First-principles data

As measured, BN (F-43m) at ambient pressure has a volume of 5.91 Å³/atom (diffraction). w-boron nitride (space group P6₃mc) (at 7.5 GPa) was studied in DFT (r2SCAN), where its cell volume per atom equals 5.8 Å3/atom.
Rb₃Y₃Te₂S₄ (space group P3̄m1) was studied in r2SCAN+rVV10, where its cell volume per atom equals 30.0 Å3/atom.
Within DFT (r2SCAN), K₂TeBr₄ (space group P4/mmm) is found to have a cell volume per atom of 37.1 Å3/atom.
Within DFT (r2SCAN), Ti₄MnSi₃ (space group I4/mcm) is found to have a cell volume per atom of 14.5 Å3/atom.
Experimentally, LuH2 (Fm-3m) has a volume of 10.62 Å³/atom (diffraction). Within vdW-DF-cx, fluorite-type lutetium dihydride (space group Fm3̄m) is found to have a cell volume per atom of 10.2 Å3/atom.
In the lab, CsGaCl4 (Pnma) shows a volume of 31.91 Å³/atom (diffraction). cesium tetrachlorogallate (space group Pmn2₁) was studied in optB86b-vdW, where its cell volume per atom equals 33.3 Å3/atom.
Within DFT (r2SCAN), BaMgHg (space group P6₃/mmc) is found to have a cell volume per atom of 34.1 Å3/atom.
Within DFT (PBEsol), Ti₂AgAl (space group I4/mmm) is found to have a cell volume per atom of 16.0 Å3/atom.
ZrTiOs2 (space group P4/mmm) was studied in DFT (r2SCAN), where its cell volume per atom equals 16.1 Å3/atom.
When unstrained InP (F-43m) is measured, the volume is 25.41 Å³/atom (diffraction). Within PET-OMat-S+D3(BJ) (machine-learned potential), zincblende indium phosphide (uniaxial strain ε = -2% along [111]) is found to have a cell volume per atom of 25.3 Å3/atom.
ZnAl (space group P63/mmc) was studied in DFT (r2SCAN), where its cell volume per atom equals 15.2 Å3/atom.
In the lab, GeSe (Pnma) shows a volume of 22.91 Å³/atom (diffraction). rhombohedral GeSe (space group R3m) was studied in PET-OMAD-S (machine-learned potential), where its cell volume per atom equals 22.0 Å3/atom.
DyTl₂In₂ (space group Cmmm) was studied in DFT (r2SCAN), where its cell volume per atom equals 26.1 Å3/atom.
Li₂NiO₃ (space group C2/m) was studied in DFT (PBE), where its cell volume per atom equals 8.2 Å3/atom.
Zn6Ge3Se5S7 (space group P2221) was studied in DFT (r2SCAN), where its cell volume per atom equals 22.2 Å3/atom.
Hf₃AlB₈ (space group P6/mmm) was studied in DFT (PBEsol), where its cell volume per atom equals 9.4 Å3/atom.
Within rev-vdW-DF2, Rb₃ReNCl₅ (space group P1) is found to have a cell volume per atom of 28.1 Å3/atom.
When PtZn (P4/mmm) at ambient pressure is measured, the volume is 14.40 Å³/atom (diffraction). L10 PtZn (at 5 GPa) was studied in PET-OMAD-S (machine-learned potential), where its cell volume per atom equals 13.6 Å3/atom.
Within DFT (PBE), HfPd (space group Pm-3m) is found to have a cell volume per atom of 18.5 Å3/atom.
Within DFT (r2SCAN), KLiTiS₃ (space group C2/c) is found to have a cell volume per atom of 22.1 Å3/atom.
Experiment gives BaS (Fm-3m) a volume of 32.58 Å³/atom (diffraction). Within MACE-MPA-0 (machine-learned potential), rocksalt barium sulfide is found to have a cell volume per atom of 33.8 Å3/atom.
BaTc2As2 (space group Amm2) was studied in r2SCAN+rVV10, where its cell volume per atom equals 24.7 Å3/atom.
MgAl₂GeAs₄ (space group I4̄2m) was studied in r2SCAN+rVV10, where its cell volume per atom equals 23.5 Å3/atom.
Within PET-OMAD-S (machine-learned potential), BV₂ (space group P3̄m1) is found to have a cell volume per atom of 11.1 Å3/atom.